Calculated properties

* alpha-LiGaSiO₄: r2SCAN meta-GGA atomic volume 11.6 A^3/atom [expt.: volume 11.64 Å³/atom (diffraction)]
* AuAgCu (space group I4mm): SOGGA11 atomic volume 16.0 A^3/atom
* Ca2Co5Ge4 (space group Fmmm): r2SCAN meta-GGA atomic volume 16.0 A^3/atom
* CrNb (space group Pm3̄m): mBEEF atomic volume 14.4 A^3/atom
* In3Al (space group P4/mmm): r2SCAN meta-GGA atomic volume 23.9 A^3/atom
* NiO (space group R-3m), -3% uniaxial strain along [1-100]: HSE06 hybrid DFT atomic volume 9.0 A^3/atom [expt.: unstrained NiO (Fm-3m): volume 9.11 Å³/atom (diffraction)]
* Ho₁.₅Lu₀.₅Ge₂O₇ (space group P4₁2₁2), substitutionally disordered alloy: r2SCAN meta-GGA atomic volume 12.8 A^3/atom
* tetragonal Fe₂B: SevenNet-l3i5 (machine-learned potential) atomic volume 9.0 A^3/atom [expt.: volume 9.24 Å³/atom (diffraction)]
* NiVO₄ (space group C2/m): DFT (PBEsol) atomic volume 10.7 A^3/atom
* Sc₅Pd₂ (space group Ibam): r2SCAN meta-GGA atomic volume 20.9 A^3/atom
* RbBeAmF₆ (space group P2₁/m): r2SCAN meta-GGA atomic volume 14.8 A^3/atom
* SrRh₃Si₂ (space group P6/mmm): r2SCAN meta-GGA atomic volume 16.7 A^3/atom
* RhAu₃ (space group Pm3̄m): PET-OMAD-S (machine-learned potential) atomic volume 16.0 A^3/atom
* MnGaIBr4 (space group P-1): r2SCAN+U+rVV10 atomic volume 32.2 A^3/atom
* WRu₈ (space group I4/mmm): PET-OMAD-S (machine-learned potential) atomic volume 13.6 A^3/atom
* LaNi₂GeAs (space group P4/nmm): r2SCAN meta-GGA atomic volume 16.9 A^3/atom
* Na₂HgSnTe₄ (space group C2): r2SCAN+rVV10 atomic volume 37.3 A^3/atom
* Mn₃Co₂Si₃ (space group P6₃/mcm): r2SCAN meta-GGA atomic volume 11.9 A^3/atom
* rhombohedral perovskite BiAlO₃, -1.2% strain applied along the [112̄0] axis: HSE06 hybrid DFT atomic volume 11.1 A^3/atom
* Na₁₂Co₄(TeO₄)(CO₃)₄(PO₄)₃ (space group P1): r2SCAN+U atomic volume 11.9 A^3/atom
* GeVI4 (space group C2/m): r2SCAN+U+rVV10 atomic volume 34.2 A^3/atom
* GdYBi (space group I4/mmm): HISS atomic volume 30.0 A^3/atom
* MgZn₃S₂Se₂ (space group R3m): MS0 (remark: doubtful: the cell isn't fully relaxed) atomic volume 22.0 A^3/atom
* CoAlF₆ (space group R3̄): optB88-vdW atomic volume 11.0 A^3/atom
* K₃Pb₂ZrS₆ (space group C2/m): r2SCAN+rVV10 atomic volume 25.9 A^3/atom
* Al₇Sb₅As₂ (space group R3m), at 3 GPa: HSE06 hybrid DFT atomic volume 26.2 A^3/atom
* CaCuP (space group P63/mmc): r2SCAN meta-GGA atomic volume 18.3 A^3/atom
* spinel Er₂CdS₄: revPBE+D3 atomic volume 24.2 A^3/atom [expt.: volume 24.42 Å³/atom (diffraction)]
* MgCu₂B₂ (space group I4/mmm): DFT-LDA atomic volume 10.1 A^3/atom
* Li₃Rh₂Ga₃ (space group R3m): r2SCAN meta-GGA atomic volume 13.4 A^3/atom
* Y2CoSe2F4 (space group P-3m1): r2SCAN+rVV10 atomic volume 15.0 A^3/atom
* Fe2BiSbO8 (space group Immm): HSE06 hybrid DFT (remark: not the ground state) atomic volume 11.5 A^3/atom